Calculated properties

KCaCrBr6 [P-31c] was studied in HSE06, where its calculated band gap equals 3.3 eV.
Within DD-r2SCANH, C4H3N3 [Pc] (+1.5% uniaxial strain along [001]) is found to have a calculated band gap of 7.3 eV.
Within DD-r2SCANH with spin-orbit coupling, Ag2ZrSe3 [C2/m] is found to have a calculated band gap of 1.5 eV.
C4H6I2N2Zn [Cmcm] (at 2 GPa) was studied in r2SCAN+D3(BJ)-ATM, where its calculated band gap equals 4.0 eV.
Within HSE06, triclinic Ba5MgIr4O18 [#1] is found to have a calculated band gap of 2.2 eV.
rhombohedral CS14 [#166] (pressurized to 4 GPa) was studied in RS-DDH, where its calculated band gap equals 3.6 eV.
monoclinic Pt3S3TeSe2 [#8] (+1.6% (001) biaxial strain) was studied in PBEsol, where its calculated band gap equals 0.0 eV.
hexagonal InTaSe2 [#187] was studied in r2SCAN, where its calculated band gap equals 0.0 eV.
Within r2SCAN+rVV10, triclinic C4H10CaN2O5 [#2] is found to have a calculated band gap of 5.0 eV.
Within GW (G₀W₀@r2SCAN), GeSiO4 [I-4] is found to have a calculated band gap of 8.6 eV.
orthorhombic AmTaN3 [#62] was studied in HSE06, where its calculated band gap equals 0.0 eV.
Within r2SCAN, hexagonal RhZn3 [#194] is found to have a calculated band gap of 0.0 eV.
Within HSE06, a random alloy of In0.25Dy0.75TaO4 [P2/c] (remark: 4f levels left out) is found to have a calculated band gap of 5.5 eV.
Within r2SCAN+SOC, monoclinic CdZn3Se3Te [#8] (uniaxially strained by -1.5% along [001]) is found to have a calculated band gap of 0.7 eV.
Within HSE06, YScS [P3m1] is found to have a calculated band gap of 0.0 eV.
Within r2SCAN+rVV10, trigonal Li2HfAs2 [#164] is found to have a calculated band gap of 0.0 eV.
cubic BaCa3O4 [#221] was studied in HSE06, where its calculated band gap equals 3.7 eV.
Within TASK, CdZrGeO5 [C2/c] is found to have a calculated band gap of 4.6 eV.
Within HSE06, trigonal MgCdZnSe3(11-20) [#156] (d_slab = 10.4 Å) is found to have a calculated band gap of 2.7 eV.
trigonal Sc2H2Br3Cl [#156] was studied in HSE06, where its calculated band gap equals 3.7 eV.
Within r2SCAN, triclinic NaMoRe2O6 [#2] is found to have a calculated band gap of 0.7 eV.
Within DD-r2SCANH, orthorhombic InS [#58] (remark: doubtful: the result may owe much to the strain of another method's geometry) is found to have a calculated band gap of 2.5 eV. As measured, InS (Pnnm) has a band gap of 1.9 eV (single crystal, 300 K, optical measurements).
Within HSE06, triclinic C8H8N2OS [#2] is found to have a calculated band gap of 3.7 eV.
monoclinic BePb2SnTe4 [#10] was studied in HSE06, where its calculated band gap equals 0.0 eV.
Within HSE06, orthorhombic HgZnSe2 [#33] is found to have a calculated band gap of 1.0 eV.
LiS [P-1] was studied in PBEsol, where its calculated band gap equals 1.4 eV.
Within HSE06, monoclinic CoFeTe4 [#10] is found to have a calculated band gap of 0.0 eV.
Within r2SCAN+rVV10, La3InSe2 [Immm] is found to have a calculated band gap of 0.0 eV.
Within HISS, rhombohedral Na2TiTeO6(11-20) [#148] (d_slab = 8.1 Å) is found to have a calculated band gap of 4.4 eV.
tetragonal Pt2CoNiGe2 [#115] (lattice parameters set to Pt2NiPdGe2 values) was studied in PBEsol+SOC, where its calculated band gap equals 0.0 eV.
Within r2SCAN, trigonal GdPtSbO6 [#149] is found to have a calculated band gap of 2.7 eV.
Within HSE06, rhombohedral Sc2CHF [#166] is found to have a calculated band gap of 0.9 eV.